DFT results

formula	symmetry	system	experimental value	theory	result
Tl2PbBr4	I-42d	-	-	DFT (PBEsol)	theoretical density 7.23 g/cc
K3VO4	Pmn21	-	-	r2SCAN meta-GGA	magnetic moment 0.0 μB per atom
Ac2MnTcO6	Fm-3m	-	-	r²SCAN+U	calculated band-gap energy 1.2 eV
fluorite-type PtAl2	-	at 3 GPa	PtAl2 (Fm-3m) at ambient pressure: volume = 17.20 Å³/atom (diffraction)	r2SCAN meta-GGA	volume per atom 17 Å³/atom
GeSSe	P3m1	sheet, 3 layers	-	PBE+D3(BJ)	cleaving energy 0.4 J/m²
AlBN2	P3m1	-1.5% uniaxial strain along [1-100]	-	DFT (PBEsol)	Poisson's ratio (Hill) 0.263; speed of sound (longitudinal, polycrystalline) 11.63 km s⁻¹; aggregate shear-wave velocity VS 6.600 km s⁻¹; Debye temperature (elastic) 1086 K
Co2Al2Si	P-4c2	-	-	r2SCAN meta-GGA	volume per atom 12 Å³/atom
LiCoSbO4	Imma	-	-	r²SCAN+U	magnetic moment 0.0 μB per atom
Cu	Fm-3m	-	Poisson's ratio = 0.33 (fcc, approximate), longitudinal speed of sound = 4560 m/s, transverse speed of sound = 2.294 km/s (fcc, resonant ultrasound spectroscopy), Debye temperature = 347 K (compiled low-temperature limit)	DFT (PBEsol)	highest phonon frequency at q = 0 for the cell used in the calculation 255.7 cm⁻¹; Poisson's ratio (Hill) 0.342; speed of sound (longitudinal, polycrystalline) 5.107 km s⁻¹; aggregate shear-wave velocity VS 2.505 km s⁻¹; Debye temperature (elastic) 372.6 K
gamma-TiAl	P4/mmm	-1.5% biaxial strain in the (001) plane	-	DFT (PBEsol)	near-Fermi-level density of states (DOS, window half-width ≈ 0.2 eV) 0.898 states/eV per atom; mean Fermi velocity ⟨vF⟩ 3.795 10⁵ m/s; direction-averaged ωp 5.085 eV; free-carrier plasma energy in the ab plane 5.256 eV; c-axis Drude plasma frequency 4.725 eV; (ρλ)_avg over directions 8.259 10⁻¹⁶ Ω m²
Hf3Te2	I4/mmm	(001) surface	-	r2SCAN meta-GGA	E_surf 0.1 J/m²
BiZnO2Cl	P4mm	-	-	HSE06 hybrid DFT	calculated band-gap energy 3.3 eV
LuPd2CdSb2	R3m	-	-	r2SCAN meta-GGA	calculated band-gap energy 0.0 eV
Mg2RhPb	F-43m	-	-	r2SCAN meta-GGA	theoretical density 7.99 g/cc; decomposition energy (negative if stable) 169 meV per atom; crystal binding energy relative to isolated atoms 3.07 eV per atom; Fermi-level density of states 0.35 per eV per atom
perovskite ScVO3	-	-	-	DFT (PBE)	magnetic moment 0.4 μB per atom
Ta2VCo	Amm2	-	-	r2SCAN meta-GGA	theoretical density 13.11 g/cc; decomposition energy (negative if stable) 71 meV per atom; crystal binding energy relative to isolated atoms 6.43 eV per atom; Fermi-level density of states 0.86 per eV per atom
Zn3PI3	P31	-	Zn3PI3 (disordered defect zincblende, F-43m): density = 4.87 g/cm³	r²SCAN+rVV10	theoretical density 4.92 g/cc; decomposition energy (negative if stable) 8 meV per atom; crystal binding energy relative to isolated atoms 2.38 eV per atom
Sr2Mn2N3	C2/c	-	-	DFT (PBE)	theoretical density 4.40 g/cc; decomposition energy (negative if stable) 69 meV per atom; crystal binding energy relative to isolated atoms 4.43 eV per atom
ordered Na0.75Li1.25FeO3	C2	-	-	r²SCAN+U	maximum local moment m_max 3.96 Bohr magnetons; magnetic polarization J 0.00 T; energy gain of the FM state over the most stable alternative spin configuration -5 meV per magnetic atom
YTiTaO6	P312	-	-	r2SCAN meta-GGA	theoretical density 6.14 g/cc; decomposition energy (negative if stable) 32 meV per atom; crystal binding energy relative to isolated atoms 7.19 eV per atom
PaUTiO6	P-1	-	-	r2SCAN meta-GGA	theoretical density 9.00 g/cc; decomposition energy (negative if stable) 21 meV per atom; crystal binding energy relative to isolated atoms 7.35 eV per atom
Mo2CGe	P-6m2	-	-	DFT (PBEsol)	theoretical density 9.043 g/cc; mean nearest-neighbour (NN) spacing 2.296 Å; lattice parameter a 2.979 Å; c 6.608 Å; average nearest-neighbor distance at the 6-coordinate Ge site 2.589 Å
B2 TiRe	-	-	-	DFT-LDA	near-Fermi-level density of states (DOS, window half-width ≈ 0.2 eV) 0.689 states/eV per atom; mean Fermi velocity ⟨vF⟩ 6.766 10⁵ m/s; shear modulus (VRH average) 92.31 GPa; Hill-averaged Young's modulus 247.7 GPa; stiffness matrix element C11 411.4 GPa; stiffness matrix element C12 186.2 GPa
C15 CaAl2	Fd-3m	-	density = 2.405 g/cm³ (X-ray density)	DFT (PBE)	theoretical density 2.43 g/cc; decomposition energy (negative if stable) -31 meV per atom; crystal binding energy relative to isolated atoms 3.25 eV per atom; Fermi-level density of states 0.45 per eV per atom
ordered NiSn0.25Si0.75	Pm	-	-	r2SCAN meta-GGA	magnetic moment 0.0 μB per atom
AsTeI	P3m1	-	-	HSE06 hybrid DFT	calculated minimum direct band gap 1.56 eV
Pd2GeSi	Pmn21	-	-	DFT (PBEsol)	near-Fermi-level density of states (DOS, window half-width ≈ 0.4 eV) 0.265 states/eV per atom
MnTa2O6	P42/mnm	double counting: following, kelvin: 600	-	PBEsol+DMFT at 600 K	magnetic-ion contribution to the states at the poorer edge of the DMFT gap (0 if there is no gap or a wide band sets it) 0.0 %
LaMgPd	P-62m	-	-	DFT (PBE)	magnetic moment 0.0 μB per atom
Sc2Co	I4/mcm	(100) slab, no spin	-	DFT (PBE)	work function Φ 2.6 eV
Ca2CrVO6	P21/c	-	-	r²SCAN+U	calculated minimum direct band gap 1.17 eV
body-centered cubic Na	-	+2.25% shear strain between [110] and [001]	unstrained Na (Im-3m): plasma energy = 5.7 eV (by fitting optical data)	DFT (PBE)	near-Fermi-level density of states (DOS, window half-width ≈ 0.2 eV) 0.458 states/eV per atom; mean Fermi velocity ⟨vF⟩ 10.73 10⁵ m/s; direction-averaged ωp 6.051 eV; (ρλ)_avg over directions 13.92 10⁻¹⁶ Ω m²; E(ε) − E(0) 0.205 meV per atom; shearing stress (τ) 0.109 GPa